crystal, case, measured, method, atomic volume [Å3/atom]
α-rhombohedral B, at 5 GPa, B (R-3m) at ambient pressure: volume = 7.32 Å³/atom (diffraction), GGA-PBEsol, 7.0